With r2SCAN+rVV10, we obtain for glassy Si0.8Zr0.2O2 (remark: a learned potential made the glass; the cells have voids; this method failed its lab check; its conductivities tend to be low) an Allen–Feldman thermal conductivity κ_AF at 300 K of 0.777 W/m·K and a thermal diffusivity D at T = 300 K of 0.449 mm²/s.

Calculations on C3H6AuIN2S (space group P2_1/c) with r2SCAN+rVV10 yield a number of electrons in occupied 1s states per H atom of 0.6, an occupied H 1s band centre relative to the VBM of -7.03 eV, a number of electrons in occupied 3p states per S atom of 4.3, an occupied S 3p band centre relative to the VBM of -3.12 eV, a number of electrons in occupied 5p states per I atom of 5.4 and an occupied I 5p band centre relative to the VBM of -1.71 eV.

Calculations on Hf3NbAl8 (space group R3m) with r2SCAN meta-GGA yield a σ_abs/V for a small spherical nanoparticle in water at λ = 400–700 nm of 11 μm²/μm³ and a σ_abs/V for a small spherical nanoparticle in water at λ = 700–1350 nm of 4.2 μm²/μm³.

With r2SCAN with HSE06 band edges, we obtain for a nitrogen atom occupying an oxygen lattice site (N_O) in delta′-strontium metasilicate (space group P2_1/c) (4e site at (0.32, 0.06, 0.54), most favorable growth conditions for the defect) a charge-state +3 formation energy (E_F at the VB maximum) of -0.31 eV, a charge-state +2 formation energy (E_F at the VB maximum) of 0.45 eV, a charge-state 0 formation energy (E_F at the VB maximum) of 2.27 eV and a charge-state -1 formation energy (E_F at the VB maximum) of 4.50 eV.

With GAM, we obtain for Co substituting for Ir in IrSn (space group P-3m1) (1 in 18) a near-Fermi-level density of states (DOS, window half-width ≈ 0.4 eV) of 0.464 states/eV per atom.

With rev-vdW-DF2, we obtain for Ca2MnI6 (space group P-31m) (remark: doubtful) an electron effective mass of 2.74 m₀.

Calculations on La2Pt2Sn (space group P4/mbm) with r2SCAN meta-GGA yield an interband ε_2 averaged over 800–2500 nm of 36.

Calculations on Ti3ZnAlIn (space group I4/mmm) with DFT-LDA yield an enthalpy of formation of -0.30 eV per atom.

Calculations on CeTe2Se (space group Cmcm) with r2SCAN+rVV10 yield an enthalpy of formation of -1.35 eV per atom.

With r2SCAN meta-GGA, we obtain for TaNb2C3 (space group C2/m) a single-crystal elastic constant C44 of 254 GPa, a single-crystal elastic constant C55 of 248 GPa, a single-crystal elastic constant C66 of 218 GPa, a single-crystal elastic constant C15 of -46.5 GPa, a single-crystal elastic constant C25 of 46.8 GPa and a single-crystal elastic constant C35 of 0.7 GPa.

With a dielectric-dependent hybrid + SOC, we obtain for β-Al0.25Ga1.75O3/β-AlIn0.25Ga0.75O3 on β-Al0.25Ga1.75O3(−201) (remark: this method failed a lab check: barrier for holes) a valence band discontinuity ΔE_v (positive if higher in β-Al0.25Ga1.75O3) of 0.021 eV.

With HSE12s, we obtain for 1T-palladium diselenide (under 5 GPa) a computed band-gap energy of 0.00 eV. In experiments on PdSe2 (layered pentagonal, Pbca) at ambient pressure, the band gap is 0.5 eV (optical transmission and reflection).

Calculations on Hg3MoSe2F6 (space group P-1) with r2SCAN+U shifted to the HSE06 gap yield a computed absorption onset relative to the band gap of 0.99 eV, an E_onset (direct absorption, α = 10/μm) of 3.80 eV, a direct absorption coefficient at 589 nm of 0.15 per μm and a theoretical maximum power conversion efficiency of a 0.5 μm thick solar cell from direct absorption of 8.0 %.

Calculations on F on O's site next to interstitial F in α-quartz SiO2 (space group P3221) with HSE06 hybrid DFT yield a metastable (2-/-) double acceptor level above the valence band of 5.96 eV and a metastable (2-/-) double acceptor level below the conduction band of 1.83 eV.

With HSE06 hybrid DFT, we obtain for Hf2AlN MAX phase (10-10) (slab thickness = 13.7 Å) a computed band-gap energy of 0.00 eV.

With r2SCAN meta-GGA, we obtain for BaPdTeO6 (space group P312) an α_e of 3.55, an electron-polaron binding energy E_b of 152 meV, an electron polaron effective mass of 4.0 m₀, a Frohlich coupling strength for holes of 4.54, a h⁺ polaron binding energy of 201 meV and a m_pol (holes) of 10 m₀.